Calculations on CeLaLi2S4 in P2/m with HSE06 yield a theoretical E_g of 2.71 eV.
Calculations on (C12H10O4N2)Cl2 in C2 with r2SCAN+rVV10 yield a Bader partial charge averaged over C sites of 0.48 e, a Bader partial charge averaged over H sites of 0.33 e, a Bader partial charge averaged over O sites of -1.22 e, a Bader partial charge averaged over N sites of -1.37 e and a Bader partial charge averaged over Cl sites of -0.75 e.
With r²SCAN, we obtain for Cd3LaP3 in P6_3/mmc a mean La Bader volume of 21.6 Å^3, a mean Cd Bader volume of 21.7 Å^3 and a mean P Bader volume of 28.0 Å^3.
With r²SCAN, we obtain for NiMn2Si in F-43m a real part of the dielectric constant at a wavelength of 633 nm of 7.3 and an imaginary permittivity ε″ at 633 nm of 13.
Calculations on Cu7Rh in P4/mmm with PET-OMAD-S (machine-learned potential) yield an enthalpy of formation of 0.02 eV atom⁻¹.
Calculations on GaIr4Y4 in C2/m with r²SCAN (remark: metallic, and in good metals electrons carry most of the heat) yield a Pugh ratio (K/G) of 3.39, a longitudinal sound velocity of 4.04 km s⁻¹, a transverse sound velocity of 1.86 km s⁻¹, an average sound velocity of 2.10 km s⁻¹, a T_D of 226 K and a κ_L,min of 0.57 W m⁻¹ K⁻¹.
Calculations on Al7Au3Lu in R-3c with r²SCAN yield a mean imaginary part of the interband dielectric function from 800 to 2500 nm of 25.
Measurements on Si3N4 (P31c) find an optical gap of 5.6 eV (powder, diffuse reflectance edge). With HSE06, we obtain for alpha-Si3N4 a theoretical E_g of 6.14 eV.
Calculations on PtBaCl6 in C2/c with r2SCAN+rVV10 yield a theoretical lowest direct bandgap of 2.02 eV and a theoretical band gap with SOC of 1.98 eV.
Calculations on TiWSr2O6 in C2/m with PBEsol (remark: without LO-TO splitting) yield an ω_max(Γ) of 790 1/cm.
Calculations on Cu2STe in I-42d with HSE06 (remark: doubtful: it includes the strain energy of another functional's geometry) yield an enthalpy of formation of -0.07 eV atom⁻¹.
Calculations on AgTe5 in Cmcm with optB86b-vdW yield an interlayer sliding barrier of 8.21 meV Å⁻².
With r2SCAN with HSE06's shift, we obtain for amorphous Ge27Te46Se27 (remark: a learned potential made the glass; this method failed a lab check: Tauc gap, between like materials) a theoretical Tauc bandgap E_g of 0.889 eV.
With r2SCAN + spin-orbit coupling, we obtain for RhFeF6 in P-31c a local orbital moment on Rh for spin quantisation along the c axis of 0.012 μ_B and a Rh orbital moment for magnetization along [1 −1 0] of 0.018 μ_B.
Calculations on Cs2LaScCd2S6 in C2/m (1 + 1 superlattice) with SOGGA yield an enthalpy of formation of -1.38 eV atom⁻¹.
Calculations on AlGaS3 in R32 with HSE12s yield a theoretical largest eigenvalue gap in the neighborhood of the Fermi level of 2.319 eV and a theoretical energy gap between occupied and unoccupied states of 2.319 eV.